Formula & Space group & Case & measured & Method & Remark & Result \\
\hline
tetragonal AlAuF$_{5}$ & P4/n & - & - & r2SCAN+D3(BJ)-ATM+SOC & doubtful: a missing or small moment may come from starting with too little spin, or none & theoretical band-gap energy 0.0 eV \\
orthorhombic CoHPO$_{3}$·H$_{2}$O & Pca2$_{1}$ & - & - & r2SCAN+U+rVV10 & - & in-plane effective electron mass m*$_{e}$,∥ 12 mₑ; density of states effective mass for electrons 13 mₑ; 300 K effective density of conduction-band states N$_{C}$ 1.2e+21 cm⁻³; energy distance to the next-lowest conduction band with the same spin orientation 0.00 eV; hole eff. mass 6.6 mₑ; in-plane hole effective mass 4.4 mₑ \\
yttrium monoaluminate perovskite & - & -0.8% biaxial strain in the (001) plane & - & DFT-PBEsol & - & E$_{strain}$ 1.474 meV/atom; avg. in-plane stress (+ = tension) -2.943 GPa \\
orthorhombic PtTaTe$_{5}$ & Cmcm & - & - & r2SCAN+rVV10 & - & per-atom electron population of the occupied Pt(5d) states 8.9; band center ε_5d − E$_{F}$ of occupied Pt states -3.95 eV; per-atom electron population of the occupied Ta(5d) states 4.0; band center ε_5d − E$_{F}$ of occupied Ta states -2.81 eV; per-atom electron population of the occupied Te(5s) states 1.9; band center ε_5s − E$_{F}$ of occupied Te states -11.47 eV \\
trigonal AlFO$_{2}$Sr & P31c & - & - & DFT (r2SCAN) & - & mean atomic volume 15 A^3/atom \\
monoclinic Co$_{3}$Ir$_{4}$Rh$_{2}$ & C2/m & - & - & DFT (r2SCAN) & metallic, and in good metals electrons carry most of the heat & bulk/shear modulus ratio 1.90; speed of sound (longitudinal) 5.44 km/s; speed of sound (transverse waves) 3.03 km/s; average sound velocity 3.37 km/s; θ$_{Debye}$ 426 K; minimum lattice contribution to the thermal conductivity 1.1 W/(m·K) \\
rhombohedral AlSbTeZn & R3m & (01$\bar{1}$8)-oriented surface & - & r2SCAN+rVV10 & - & surface energy σ 0.6 J/m2 \\
tetragonal cobalt(II) tantalate & P4$_{2}$/mnm & - & band gap = 3.22 eV (trirutile, powder, UV-Vis diffuse reflectance) & r2SCANh & - & theoretical minimum direct energy gap 3.34 eV \\
tetragonal Au$_{5}$Cu$_{4}$ & I4/mmm & - & - & DFT (r2SCAN) & - & shear modulus μ 28.6 GPa; Young modulus 80.8 GPa; Poisson's ratio 0.41; mass density 15.3 g cm⁻³; incompressibility K 156 GPa; A^U 2.1 \\
rhombohedral S$_{3}$SeZn$_{4}$ & R3m & zinc-site nickel, site 3a at 0 0 0, in the growth that favours it most & - & r2SCAN with HSE06 band edges & - & energy of formation for net charge +1 with the electron chemical potential at the VBM 0.08 eV; energy of formation for net charge 0 with the electron chemical potential at the VBM 0.28 eV; energy of formation for net charge -1 with the electron chemical potential at the VBM 2.28 eV; energy of formation for net charge -2 with the electron chemical potential at the VBM 5.62 eV \\
LiMgTl & P63/mmc & - & - & DFT (r2SCAN) & - & Tl quadrupolar asymmetry parameter η$_{Q}$ 0.00 \\
orthorhombic Al$_{3}$As$_{4}$B & Amm2 & - & - & GFN1-xTB (tight binding) & - & mean atomic volume 19 A^3/atom \\
cubic magnesium telluride & F$\bar{4}$3m & vacant tellurium site & - & DD-RSH-CAM & - & charge-state transition level (2+/0) referenced to the VBM 2.19 eV; charge-state transition level (2+/0) under the CBM 1.85 eV; charge-state transition level (0/−) referenced to the VBM 3.36 eV; charge-state transition level (0/−) under the CBM 0.68 eV; charge-state transition level (−/2−) referenced to the VBM 3.75 eV; charge-state transition level (−/2−) under the CBM 0.28 eV \\
monoclinic AgAs$_{2}$O$_{7}$Pd & C2 & - & - & hybrid DFT (HSE06) & - & theoretical minimum direct energy gap 1.46 eV \\
Eu$_{4}$AsSe$_{3}$ & I4/mmm & - & - & r2SCAN+rVV10 & - & L* 54; a* 0.00; CIE 1976 b* coordinate -3; CIE 1976 a,b chroma 3 \\
tetragonal Al$_{4}$HfIr$_{5}$ & P4/mmm & +2.25% uniaxial strain along [001] & - & DFT (r2SCAN) & - & density of states within about 0.2 eV of the Fermi energy 0.178 states/eV per atom; E$_{strain}$ 6.421 meV/atom; uniaxial tensile stress (negative in compression) 6.399 GPa \\